Cu3In2(PO4)4 (space group P21/c)
functional: r2SCAN+U
n(P 3p) per atom summed over filled states: 1.0
centre of gravity of the occupied P 3p states with respect to the top of the valence band: -5.30 eV
n(O 2p) per atom summed over filled states: 5.0
centre of gravity of the occupied O 2p states with respect to the top of the valence band: -3.16 eV

hexagonal TaAuS2 (space group P63/mmc, #194)
functional: r2SCAN
mean net atomic charge of Au from Bader analysis: 0.17 e
mean net atomic charge of Ta from Bader analysis: 1.64 e
mean net atomic charge of S from Bader analysis: -0.90 e

orthorhombic SnGe3O8 (space group Immm, #71)
functional: r2SCAN
highest lattice vibrational frequency: 857 cm⁻¹
⟨ω_ph⟩: 430 cm⁻¹
Θ_D from the first moment of the phonon DOS: 825 K
maximum phonon gap: 22 cm⁻¹
zero-point energy: 80.0 meV per atom
gravimetric heat capacity at constant volume (298 K): 0.449 J/g·K

alpha-quartz SiO2, (S_{O} + N_{O}) complex
functional: HSE06
remark: the host may rearrange around N_O–S_O(+2)
double donor level (2+/+) above E_v: 1.16 eV
double donor level (2+/+) below E_c: 6.63 eV

tetragonal Pt2LaP2 (space group P4/nmm, #129)
functional: r2SCAN
La-site V_zz: -4.15 ×10²¹ V/m²
η_Q(La): 0.00
unsigned quadrupole coupling constant (QCC) of La: 20.7 MHz
maximum lanthanum nuclear quadrupole resonance (NQR) frequency: 4.43 MHz

tetragonal AlGaSb2 (space group I-42d, #122), point defect H_{i}
functional: the study of a defect (r2SCAN+rVV10, against HSE06's band edges)
defect formation energy at mid-gap under the most favorable growth conditions: 1.57 eV

monoclinic Sn5Se7 (space group C2/m, #12)
functional: r2SCAN
total magnetic moment per atom: 0.00 μ_B/atom

Rb6Au2H3Br (space group C2/m)
functional: r2SCAN+rVV10
electron DOS effective mass: 0.77 mₑ
CB effective density of states at 300 K: 1.7e+19 per cm³
energy difference between the first and second conduction bands: 1.11 eV
effective hole mass: 3.0 mₑ
valence-band density-of-states effective mass: 3.1 mₑ
N_v at 300 K: 1.4e+20 per cm³

Fe2RhAu (space group P4/mmm)
functional: r2SCAN
second-order elastic constant C11: 240 GPa
second-order elastic constant C12: 173 GPa
second-order elastic constant C13: 149 GPa
second-order elastic constant C33: 269 GPa
second-order elastic constant C44: 97.8 GPa
second-order elastic constant C66: 116 GPa

orthorhombic Cd11Sr3 (space group Immm, #71)
functional: r2SCAN
volume: 26.0 Å^3/atom

orthorhombic Sn2RhMg (space group Cmcm, #63)
functional: r2SCAN
formation energy: -0.40 eV/atom

kotoite-type Cd3B2O6, conduction electrons
functional: HSE06 + SOC
600 K Seebeck coefficient when doped to 1e+18 carriers per cubic centimeter: -461 μV/K
600 K Seebeck coefficient when doped to 1e+19 carriers per cubic centimeter: -267 μV/K
600 K Seebeck coefficient when doped to 1e+20 carriers per cubic centimeter: -101 μV/K

triclinic Ga2ZnS2Te2 (space group P1, #1)
functional: PBEsol
static dielectric constant ε_0: 11.9

wolframite-type TaInO4
functional: SevenNet-l3i5+D3(BJ) (machine-learned potential)
formation energy: -2.40 eV/atom

rhombohedral IrBaCl6 (space group R-3m, #166)
functional: PBEsol
elastic tensor component C13: 25.39 GPa
elastic tensor component C33: 76.92 GPa
elastic tensor component C44: 20.17 GPa
highest spin moment of any atom: 0.397 μB
Poisson's ratio (Voigt–Reuss–Hill average): 0.315
v_L (polycrystal): 3.018 km/s

Na2MgAlF7 (space group Imma), electrons
functional: r2SCAN + SOC
300 K Seebeck coefficient when doped to 1e+18 carriers per cubic centimeter: -422 μV/K
300 K Seebeck coefficient when doped to 1e+19 carriers per cubic centimeter: -230 μV/K
300 K Seebeck coefficient when doped to 1e+20 carriers per cubic centimeter: -77 μV/K

orthorhombic Ga2InN3 (space group Cmc21, #36), point defect Sn_{In}
functional: r2SCAN with HSE06 band edges
donor level (+/0) above E_v: 2.15 eV
donor level (+/0) below E_c: 0.02 eV

triclinic C6H6BrCdNO3 (space group P-1, #2), conduction electrons
functional: HSE06 + SOC
300 K Seebeck coefficient when doped to 1e+18 carriers per cubic centimeter: -668 μV/K
300 K Seebeck coefficient when doped to 1e+19 carriers per cubic centimeter: -470 μV/K
300 K Seebeck coefficient when doped to 1e+20 carriers per cubic centimeter: -271 μV/K
300 K Seebeck coefficient when doped to 1e+21 carriers per cubic centimeter: -79 μV/K

orthorhombic PbCuSeTe (space group Pmc21, #26), on the lattice of SnPbSeTe
functional: r2SCAN+rVV10
DOS near E_F (about ±0.4 eV): 0.728 states/eV per atom
maximum phonon frequency at Γ (simulation cell): 221.4 cm⁻¹

ZnAsSe2S (space group P-1)
functional: HSE06+D3(BJ)
remark: without LO-TO splitting
highest-frequency Γ mode without LO–TO splitting: 429 cm⁻¹

orthorhombic InSe (space group Pmmn, #59)
functional: HSE06
calculated E_g: 0.00 eV
lab value: InSe (R3m): band gap = 1.26 eV (300 K, Photoluminescence)

Tl2B2Se7 (space group C2/c)
functional: the Wannier-Mott model (on r2SCAN's masses and permittivity)
remark: by the Wannier-Mott model
calculated exciton binding energy included in the optical gap: 0.10 eV

monoclinic SrCaO4 (space group C2, #5)
functional: r2SCANh
remark: without LO-TO splitting
highest-frequency Γ mode without LO–TO splitting: 923 cm⁻¹

orthorhombic RuZr5 (space group Cmmm, #65)
functional: PBEsol
lowest optical phonon frequency at Γ (imaginary shown as negative): 79.31 cm⁻¹

orthorhombic CrAlCa2O5 (space group Ima2, #46)
functional: r2SCAN+U
rms displacement u_rms of Cr along [100] at T = 298 K: 0.066 angstrom
RMS atomic displacement (Cr, b axis, 298 K): 0.051 angstrom
rms displacement of Cr along c at 298 K: 0.052 angstrom
rms displacement u_rms of O along [100] at T = 298 K: 0.078 angstrom
RMS atomic displacement (O, b axis, 298 K): 0.075 angstrom
rms displacement of O along c at 298 K: 0.087 angstrom

monoclinic MoPaAcO6 (space group Pc, #7)
functional: r2SCAN
volume: 13.3 Å^3/atom

orthorhombic GdO4I (space group Pca21, #29)
functional: r2SCAN+rVV10
n(Gd 5d) per atom summed over filled states: 1.2
centre of gravity of the occupied Gd 5d states with respect to the top of the valence band: -2.30 eV
n(Gd 4f) per atom summed over filled states: 7.1
centre of gravity of the occupied Gd 4f states with respect to the top of the valence band: -2.08 eV
n(I 5p) per atom summed over filled states: 2.2
centre of gravity of the occupied I 5p states with respect to the top of the valence band: -5.75 eV

orthorhombic Sn2Al2La5 (space group Cmce, #64)
functional: r2SCAN
calculated band-gap energy (incl. SOC): 0.00 eV

CrRh2Te4 (space group C2/m), -1% biaxial strain in the (100) plane
functional: PBEsol+DMFT
calculated E_g: 0.00 eV

orthorhombic BiCo2Mn4 (space group Cmcm, #63)
functional: r2SCAN
rigidity modulus: 30 GPa
Young's modulus: 75 GPa

cubic Ni2Gd (space group Fd-3m, #227), (111) facet
functional: r2SCAN
surface energy σ: 1.55 J m⁻²

triclinic WPaLi2O6 (space group P-1, #2)
functional: r2SCAN
second-order elastic constant C45: -2.2 GPa
second-order elastic constant C46: 12.0 GPa
second-order elastic constant C56: -20.8 GPa